Simulation summary

| formula | space group | system | theory | calculated smallest direct gap [eV] | measured |
|---|---|---|---|---|---|
| zincblende ZnS | - | under 7.5 GPa pressure | DFT-LDA | 2.402 | ZnS (sphalerite, F-43m) at ambient pressure: band gap 3.6 eV (at Γ) |
| SrMg2As2 | P-3m1 | - | PBE0@PBE | 2.974 | - |
| InGa3O6 | R3 | -2.4% biaxial strain in the (0001) plane | PBE0@PBE | 4.831 | In0.5Ga1.5O3 (alloy, monoclinic beta-Ga2O3 type (dominant), C2/m): band gap 4.55 eV (film) |
| zincblende ZnTe | - | - | GW (G₀W₀@PBE) | 2.270 | band gap 2.3 eV (300 K) |
| PtRb2Te2 | Immm, No. 71 | - | mBJ | 1.892 | - |
| zincblende InP | - | - | HSE06 hybrid DFT | 1.465 | band gap 1.35 eV (300 K) |
| cubic Na2S | - | - | HSE06 hybrid DFT | 3.540 | - |
| Ca3NSb | Pm-3m | - | DFT (PBEsol) | 0.329 | - |
| α-PbO2-type GeO2 | Pbcn | (100) surface, 8.8 Å film | DFT (PBE) | 1.843 | bulk GeO2 (rutile, P42/mnm): band gap 4.68 eV (10 K, optical absorption) |
| orthorhombic ZnGeN2(100) | Pna2_1, No. 33 | film 8.2 angstroms in thickness | HSE06@PBE | 2.314 | bulk ZnGeN2 (orthorhombic, Pna21): band gap 3.3 eV (direct) |
| wurtzite GaN | P63mc | -1% uniaxial strain along [0001] | HSE06@PBE | 3.253 | unstrained GaN (wurtzite, P63mc): band gap 3.4 eV (at Γ) |
| CdCaF4(100) | Pmmn, No. 59 | film 7.8 angstroms in thickness | DFT-LDA | 3.601 | - |
| AlGa2PSb2 | I-4m2, No. 119 | - | PBE+D4 | 0.554 | - |
| Ga3P2Sb | I-4m2, No. 119 | - | TASK | 1.323 | Ga3P2Sb (alloy, F-43m): band gap 1.7 eV (film, spectroscopic ellipsometry) |
| Mg2Si | Fm-3m | +0.5% biaxial strain in the (110) plane | HSE06 hybrid DFT | 2.499 | unstrained Mg2Si (antifluorite, Fm-3m): smallest direct gap 2.27 eV (E0 transition at k = 0, tentative assignment, electroreflectance) |
| zincblende BeS | - | - | MS2 | 6.275 | - |